DFT results

Q: What does r2SCAN+rVV10 give for K8Ag4InAl3As8 (space group P-42m)?
A: The formation energy is -0.48 eV/atom.

Task: estimate the r2SCAN+rVV10 result for MoP(10-11)/TlSe(211) (remark: this method failed a lab check: work of separation).
Answer: work of separation 2.23 J/m²

Q: What does HSE give for the Mg8Pd2Sn3(100) surface (space group Cmmm) (8.7 Å film) (remark: doubtful)?
A: The density of states within about 0.2 eV of the Fermi level is 0.309 states/eV per atom.

Task: estimate the r²SCAN result for Na3Gd(BO3)2 (space group P21/c).
Answer: energy above hull 0.0 meV/atom, cohesive energy 5.72 eV/atom and density 4.02 g/cm³

Task: estimate the HSE result for Li3Al2CrO6 (space group C2/m).
Answer: sizes of the largest moments within atomic spheres (Cr) 2.45 μB

Q: What does r²SCAN give for Zr3Pd3Bi4 (space group I-43d)?
A: The energy above hull is 85 meV/atom, the cohesive energy is 4.34 eV/atom, the density is 10.66 g/cm³ and the formation energy with spin-orbit coupling is -0.436 eV/atom.

Task: estimate the HSE result for ScRh (space group P4/mmm).
Answer: volume 16.5 Å³/atom
In the lab, ScRh (Pm-3m) shows a volume of 16.45 Å³/atom (diffraction).

Q: What does r²SCAN give for KBS2 (space group R-3c)?
A: The energy above hull is 0.0 meV/atom, the cohesive energy is 4.26 eV/atom and the density is 1.90 g/cm³.

Task: estimate the r2SCAN+rVV10 result for La3SbN (space group P4/mbm).
Answer: mean Bader charge (La) 1.25 e, mean Bader charge (Sb) -1.90 e and mean Bader charge (N) -1.85 e

Q: What does r²SCAN give for ThPaSbN2 (space group I4mm)?
A: The electrons per atom (filled shells, Pa 5f) is 1.6, the band centre from the valence band top (filled shells, Pa 5f) is -2.43 eV, the electrons per atom (filled shells, Sb 5s) is 1.5, the band centre from the valence band top (filled shells, Sb 5s) is -8.90 eV, the electrons per atom (filled shells, Sb 5p) is 3.6 and the band centre from the valence band top (filled shells, Sb 5p) is -1.88 eV.

Task: estimate the r2SCAN+rVV10 result for BaCa2Se3 (space group P-3m1).
Answer: mean phonon frequency (Ba) 94 cm-1, mean phonon frequency (Ca) 168 cm-1 and mean phonon frequency (Se) 123 cm-1

Task: estimate the HSE06 + spin-orbit coupling result for Ag2ZnGeTe4 (space group I-4).
Answer: undoped Seebeck coefficient (600 K) -145 μV/K and undoped Seebeck coefficient (900 K) -52 μV/K